DFT results

CoNiCu (C2/m), (100) surface, 18.3 Å film by DFT-PBE → WF 5.2 eV
trigonal NiFe2 (10-11) surface (No. 164), d_slab = 4.0 Å by DFT-PBE → WF 4.6 eV
B2 BePd (100) surface (No. 221) by DFT-PBE → WF 4.4 eV
Sn2GeS2Se4, As substituting for Se (site 1 of 4) in a sheet, 25% As by DFT-PBEsol (remark: doubtful) → WF 4.6 eV
tetragonal Sn2Cu2La (100) surface (No. 129), d_slab = 4.5 Å by DFT (LDA) → WF 4.3 eV
monoclinic HfNbSe2Te2 (No. 10), ultrathin sheet, 2 layers thick by r2SCAN+rVV10 → WF 4.9 eV
H2FeO2, substitutional Co on the Fe site in a sheet, 1 of 7 replaced by DFT-PBEsol (remark: doubtful: two programs disagree under PBEsol) → WF 1.7 eV
TaS2, ultrathin sheet, bilayer, 180° twist, S on top of S by r2SCAN+rVV10 → WF 5.1 eV
cubic PdSe2 (110) surface, d_slab = 8.8 Å by DFT (LDA) → WF 5.2 eV; vs experiment: PdSe2 (puckered pentagonal layered, Pbca): work function = 4.88 eV (film, 20 layers, Kelvin probe force microscopy)
CsCl-type CoSc (111) surface by DFT (r2SCAN) → WF 3.3 eV
NbC, slab cut parallel to the (001) plane, approximately 11 Å thick, with Mo on the outermost Nb sites by DFT-PBE → WF 4.3 eV
monoclinic W3Ge2Si4 (100) surface (No. 12), d_slab = 5.9 Å by DFT-PBE → WF 4.7 eV
tetragonal Pt2KSi2 (001) surface (No. 139) by DFT-PBE → WF 1.7 eV
tetragonal Au4Cu2K (001) surface (No. 123) by DFT-PBE → WF 1.5 eV
orthorhombic CuSr2O3 (001) surface (No. 71), d_slab = 12.7 Å by PBE+D3 → WF 2.1 eV
Hg2Na, slab cut parallel to the (10-10) plane, approximately 14 Å thick, with In on the outermost Hg sites by DFT (r2SCAN) → WF 4.0 eV
orthorhombic NbTa2CN2 (010) surface (No. 38), d_slab = 13.8 Å by DFT-PBE → WF 4.5 eV
L12 Au3Pd (111) surface (No. 221), d_slab = 9.3 Å by DFT-PBEsol → WF 5.4 eV
FeB-type HfSi (100) surface, d_slab = 10.3 Å by DFT (r2SCAN) → WF 2.7 eV
rhombohedral Ti2CO (11-20) surface (No. 166), d_slab = 6.0 Å by RPBE → WF 2.9 eV
tetragonal Au2OsNb4Ta2 (109) surface (No. 139) by DFT (r2SCAN) → WF 4.5 eV
NbGe2 (I4/mmm), (001) surface, 8.5 Å film by DFT (r2SCAN) → WF 4.2 eV
HfZrBi2Br2, sheet, +1.5% biaxial strain in its plane by DFT (LDA) → WF 4.5 eV
orthorhombic PbAuCa (021) surface (No. 59), terminated at a different atomic plane by DFT (r2SCAN) → WF 4.0 eV
cubic Th3Si (100) surface (No. 221) by DFT-PBE → WF 3.0 eV
MoS2, substitutional Sb on the S site in a sheet, x_Sb = 7.14% by DFT-PBEsol (remark: doubtful) → WF 5.4 eV
tetragonal Ga3Fe (001) surface (No. 136), d_slab = 13.2 Å by DFT-PBEsol (remark: doubtful) → WF 4.6 eV
orthorhombic NbTaHfC3 (010) surface (No. 44), d_slab = 9.0 Å by DFT-PBE → WF 3.4 eV
BaMo3P3 (P63/m), (10-10) surface by DFT-PBE → WF 3.7 eV
tetragonal Pb4Rh4Sr3 (001) surface (No. 139) by DFT-PBE → WF 2.1 eV
tetragonal Ag2BaSi2 (112) surface (No. 139) by DFT-PBE → WF 3.5 eV
hexagonal FeCo (11-20) surface (No. 187), d_slab = 5.0 Å by DFT-PBE (remark: not the ground state) → WF 4.2 eV